Simulation summary

Crystal & Space group & System & measured & Theory & Result \\
\hline
MoSeTe & Pmn2$_1$, No. 31 & 2D slab, number of layers: 1 & - & PBE+D3(BJ) & work function φ 4.32 eV \\
gallium orthophosphate (GaPO$_4$) & I$\bar{4}$, No. 82 & - & GaPO4 (P3121): volume = 12.60 Å³/atom (173 K, diffraction) & SevenNet-0+D3(BJ) (machine-learned potential) & atomic volume 14.8 A^3/atom \\
Gd$_3$CNH$_2$ & R3m, No. 160 & - & - & r2SCAN & magnetic moment 3.00 μB per atom \\
W$_{10}$C$_9$ & R$\bar{3}$m, No. 166 & - & - & r2SCAN & theoretical density 15.86 g/cc; signed distance to the hull of all other phases (positive above) 47 meV/atom; atomisation energy per atom 7.92 eV/atom; density of states at the Fermi level 0.18 per eV per atom \\
cubic antiperovskite potassium auride oxide & - & - & volume = 28.78 Å³/atom (diffraction) & PBE & atomic volume 30.2 A^3/atom \\
brucite MgH$_2$O$_2$ & - & strained +3.6% in shear between [11$\bar{2}$0] and [1$\bar{1}$00] & - & r²SCAN+D3(BJ) & E$_{strained}$ − E$_{unstrained}$ 2.078 meV/atom; shear component of the stress tensor 2.388 GPa \\
2H-cuprous aluminate & P6$_3$/mmc, No. 194 & - & volume = 9.99 Å³/atom (diffraction) & WC & atomic volume 10.0 A^3/atom \\
Al$_3$W$_2$ & I4/mmm, No. 139 & - & - & PBEsol & elastic stiffness constant C$_{33}$ 292.9 GPa; elastic stiffness constant C$_{44}$ 109.9 GPa; Poisson's ratio ν$_H$ in the Hill approximation 0.324 \\
Rb2TaO2N & Cmcm & - & - & HSEsol & ΔE$_f$ -1.80 eV/atom \\
sodium hydroxide (NaOH) & P2$_1$, No. 4 & - & - & GW (G0W0@r²SCAN) & theoretical bandgap energy 7.31 eV \\
WPb$_2$O$_5$ & C2/m, No. 12 & - & - & r2SCAN & splitting between the top two valence bands at the VBM 0.35 eV; minimum CB to CB+1 separation ΔE$_{min}$ around the CBM 0.55 eV; minimum splitting between the top two valence bands near the VBM 0.22 eV \\
Sb$_2$O$_6$Te & P2$_1$, No. 4 & - & - & r²SCAN, static, by perturbation theory & static powder SHG coefficient 3.66 pm/V; directional maximum of static d$_{SHG}$ for like polarizations 5.54 pm/V \\